DFT results

| Compound | Space group | System | Functional | Remark | Result | experiment |
|---|---|---|---|---|---|---|
| orthorhombic perovskite samarium scandate | - | - | r2SCAN | - | clamped-ion dielectric permittivity ε(∞) 4.47; ε0 − ε∞ 19.4; refr. index 2.11; optical birefringence 0.057; sub-gap reflectivity R 0.128; αel 8.12 Å³ per formula unit | SmScO3 (Pnma): refractive index = 2.07 (film, ellipsometry at 400 nm) |
| CaCo3(P2O7)2 | P21/c | - | HSE06 | - | clamped-ion dielectric permittivity ε(∞) 2.91; refr. index 1.71; optical birefringence 0.025; sub-gap reflectivity R 0.068; αel 23.0 Å³ per formula unit | - |
| YInTeSe | R3m, rhombohedral | - | HSE06 | - | clamped-ion dielectric permittivity ε(∞) 9.25; refr. index 3.04; optical birefringence 0.266; sub-gap reflectivity R 0.255; αel 21.8 Å³ per formula unit | - |
| Ba₂Hf₇O₁₆ | R-3, rhombohedral | - | HSE06 | - | clamped-ion dielectric permittivity ε(∞) 4.10; refr. index 2.03; optical birefringence 0.043; sub-gap reflectivity R 0.115; αel 39.2 Å³ per formula unit | - |
| La₇HgBr₁₂ | R-3, rhombohedral | - | r2SCAN+rVV10 shifted to the HSE06 gap | - | clamped-ion dielectric permittivity ε(∞) 30.0; RI at 589 nm 1.68; long-wavelength birefringence 5.160; birefringence (λ = 589 nm) 0.273; direct absorption onset at α = 1 μm⁻¹ 0.18 eV; computed E_onset − Eg 0.04 eV | - |
| rubidium germanium bromide (RbGeBr₃) | Pna2₁, orthorhombic | - | HSE06 | - | clamped-ion dielectric permittivity ε(∞) 3.93; refr. index 1.98; optical birefringence 0.047; sub-gap reflectivity R 0.108; αel 20.0 Å³ per formula unit | - |
| gadolinium orthoferrite (GdFeO₃) | Pnma, orthorhombic | structure optimized with r2SCAN+U | HSE06 | on the structure from r²SCAN+U | clamped-ion dielectric permittivity ε(∞) 5.10 | - |
| RbSn₂Br₅ | I4/mcm, tetragonal | - | r2SCAN and r2SCAN+rVV10 | has imaginary modes | clamped-ion dielectric permittivity ε(∞) 4.65; refr. index 2.16; optical birefringence 0.296; sub-gap reflectivity R 0.134; αel 33.4 Å³ per formula unit; maximum polar-mode LO frequency ωLO 188 1/cm | - |